First-principles data

crystal, theory, highest Γ-point phonon frequency without LO–TO splitting (HSE06) [cm^-1], HSE06-calculated scattering efficiency S of the strongest Raman band above 50 cm⁻¹ [10⁻⁹ per cm and steradian], sum of HSE06 scattering efficiencies of all Raman peaks above 50 cm⁻¹ excluding longitudinal optical phonons [10⁻⁹ per cm and steradian], fraction of the total integrated Raman intensity in the strongest peak (HSE06) [%], lab value
orthorhombic lanthanum titanium trioxide, HSE06, 685, 764.1, 2822.2, 27, "highest zone-centre phonon 655 cm⁻¹ (300 K, polarized micro-Raman)"